Calculated properties

1. Au7Ni (Fm-3m): HSE06 (remark: without LO-TO splitting) top optical phonon 164 cm⁻¹
2. CdCN2 (R-3m), Ag on Cd's site: r²SCAN with HSE06 band edges (remark: further charges may be stable) unpaired electrons (charge 0) 1, unpaired electrons (charge -1) 0.00
3. GaAg6Mg3 (P21/m): r2SCAN energy of formation -0.13 eV per atom
4. orthorhombic black P, electrons as charge carriers: r²SCAN + spin-orbit coupling (remark: The undoped crystal's own electrons and holes change the coefficient by 10 μV/K or more up to 10¹⁹ per cm³ at 300 K, up to 10¹⁹ at 600 K and up to 10²⁰ at 900 K, and the second set's often at heavier doping and lower temperature too. Those values hang on the gap, and on giving electrons and holes the same relaxation time. r2SCAN can close a real gap. HSE06 gives these bands a gap of 0.41 eV) Seebeck coefficient at 300 K (doping 1e+18 per cm³) -36 μV/K, Seebeck coefficient at 300 K (doping 1e+19 per cm³) -101 μV/K, Seebeck coefficient at 300 K (doping 1e+20 per cm³) -86 μV/K, Seebeck coefficient at 300 K (doping 1e+21 per cm³) -42 μV/K
5. WHf6O6N6 (R-3): r2SCAN density 10.80 g/cm³, cohesive energy 7.40 eV/atom
6. SnSr2O4 (Pbam), at 600 K: r2SCAN lattice thermal conductivity (a) 3.4 W/(m K), lattice thermal conductivity (b) 4.1 W/(m K), lattice thermal conductivity (c) 5.7 W/(m K)
7. TaNbIr6 (P-6m2), 1 + 1 superlattice: r2SCAN density 19.91 g/cm³, mean distance to the nearest neighbour 2.738 Å, lattice constant a 5.550 Å, lattice constant c 4.463 Å, mean distance from Nb to its 12 nearest neighbours 2.767 Å, mean distance from Ta to its 12 nearest neighbours 2.769 Å
8. Rb2Ti6O13 (C2/m), at 300 K: r2SCAN median speed (heat carriers along the worst direction) 2.2 km/s, median lifetime (heat carriers along the worst direction) 9.8 ps
9. Zr6ON (R32): r2SCAN superconducting gap 0.33 meV, gap spread 48 %, London penetration depth 120 nm, coherence length 77 nm, Sommerfeld coefficient with phonon enhancement 22 mJ/(K² mol of formula units), states of both spins at Fermi level 0.76 per eV per atom
10. Ba2AlNbO6 (Fm-3m), Tm on Ba's site: r²SCAN with HSE06 band edges (remark: further charges may be stable) emission width at 300 K (hole capture at charge 0) 0.67 eV
11. Ir4La2GeSb3 (P-4m2): r2SCAN (remark: metallic, and in good metals electrons carry most of the heat) bulk over shear modulus 3.22, longitudinal sound speed 4.22 km/s, transverse sound speed 1.98 km/s, mean sound speed 2.22 km/s, Debye temperature 240 K, minimum lattice thermal conductivity 0.60 W/(m K)
12. film of TaSi2 on Cd2SeTe(110): r²SCAN with HSE06 band edges (remark: this method failed a lab check: a barrier's change between two contacts on one III–V crystal; this method failed a lab check: a barrier's change between two nitrides or other such compounds on Si or Ge) electron barrier 0.29 eV, hole barrier 0.80 eV
13. AgBi3O10P2 (P1), electrons as charge carriers: r²SCAN + spin-orbit coupling Seebeck coefficient at 300 K (doping 1e+18 per cm³) -606 μV/K, Seebeck coefficient at 300 K (doping 1e+19 per cm³) -408 μV/K, Seebeck coefficient at 300 K (doping 1e+20 per cm³) -218 μV/K, Seebeck coefficient at 300 K (doping 1e+21 per cm³) -67 μV/K
14. Ga2AuRhSr (P4/nmm): r2SCAN absorption of a small sphere in water (400 to 700 nm) 21 μm²/μm³, absorption of a small sphere in water (700 to 1350 nm) 5.3 μm²/μm³
15. Bi4SnS7 (P-3m1): r²SCAN+rVV10 (remark: without LO-TO splitting) top optical phonon 266 cm⁻¹
16. VYB4 (Pbam): r2SCAN permittivity at 633 nm (ε1) 6.0, permittivity at 633 nm (ε2) 17
17. anatase TiO2, Cl_i migration, +1 charge state: HSE06 migration barrier (within the (0 0 1) plane) 0.95 eV
18. rhombohedral InSe(0001)/La4Ti3O12(01-12) heterostructure: r²SCAN+rVV10 with HSE06 band edges valence offset (film less substrate) 0.0325 eV, conduction offset (film less substrate) -3.34 eV
19. ZnPtTiMg (F-43m): r2SCAN unscreened plasma energy of free electrons 2.66 eV, lowest plasmon 13.54 eV, plasmonic quality −ε1/ε2 at 633 nm 0.23, sunlight absorbed by an opaque piece 43 %, daylight through a 10 nm film 28 %, mean interband ε2 from 800 to 2500 nm 37
20. Au11Sc3 (Immm): r2SCAN unscreened plasma energy of free electrons 4.09 eV, least unscreened plasma energy over polarisations 3.84 eV, lowest plasmon 10.27 eV, plasmonic quality −ε1/ε2 at 633 nm 0.43, sunlight absorbed by an opaque piece 37 %, daylight through a 10 nm film 35 %
21. Mo4V3 (I4/mmm), +1.5% biaxial strain in the (110) plane: PBEsol density of states within about 0.2 eV of the Fermi level 0.622 states/eV per atom, energy relative to the unstrained cell 6.875 meV/atom, mean in-plane stress, positive in tension 4.964 GPa
22. CuSmSrS3 (Pnma): r2SCAN hole mass (along b) 0.66 m_e, hole mass (along a) 1.8 m_e, hole mass (along c) 3.3 m_e
23. In2MgBa4 (R-3m): r2SCAN interband ε2 (3 eV) 5.6, interband ε2 (5 eV) 4.6
24. pyrite-type GeN2 (Pa-3): r2SCAN vibrational free energy (50 K) 100 meV/atom, vibrational free energy (100 K) 100 meV/atom, vibrational free energy (200 K) 96 meV/atom, vibrational free energy (298 K) 88 meV/atom, vibrational free energy (600 K) 33 meV/atom, vibrational free energy (1000 K) -91 meV/atom
25. AgNiCo3Nb (Cm), Cm order with 42% unlike pairs: PBEsol density 9.918 g/cm³, mean distance to the nearest neighbour 2.469 Å, lattice constant a 8.132 Å, lattice constant b 4.672 Å, lattice constant c 8.155 Å, β of the conventional cell 109.4 °
26. Ru6Mn5Si (Immm): r2SCAN electrons per atom (filled shells, Mn 3d) 5.5, band centre from the Fermi level (filled shells, Mn 3d) -2.91 eV, electrons per atom (filled shells, Ru 4d) 7.5, band centre from the Fermi level (filled shells, Ru 4d) -2.76 eV, electrons per atom (filled shells, Si 3p) 2.8, band centre from the Fermi level (filled shells, Si 3p) -4.46 eV
27. Ru (Fm-3m): r2SCAN volume 13.6 Å³ per atom [experiment: Ru (P63/mmc): volume = 13.57 Å³/atom (diffraction)]
28. Rb2Mg(H2P2O7)2·2H2O (P-1): r2SCAN elastic constant (C45) 0.9 GPa, elastic constant (C46) 1.3 GPa, elastic constant (C56) 1.5 GPa
29. Mo3Hf3As2P (P-62m): r2SCAN mean Bader basin volume (Hf) 13.4 Å³, mean Bader basin volume (Mo) 17.2 Å³, mean Bader basin volume (As) 20.0 Å³, mean Bader basin volume (P) 15.4 Å³
30. U2YK3Se6 (C2/m): r²SCAN+rVV10 largest spin moment within a sphere 2.67 μB
31. NbSBr (F-43m): r2SCAN energy of formation -1.25 eV per atom
32. PtMgBa3O6 (R-3c), electrons as charge carriers: r²SCAN + spin-orbit coupling (remark: The electrons are so heavy that they may hop rather than move in bands, which the calculation assumes) highest power factor over relaxation time (300 K) 9.8 ×10¹⁰ W/(m K² s), highest power factor over relaxation time (600 K) 11 ×10¹⁰ W/(m K² s), highest power factor over relaxation time (900 K) 9.8 ×10¹⁰ W/(m K² s)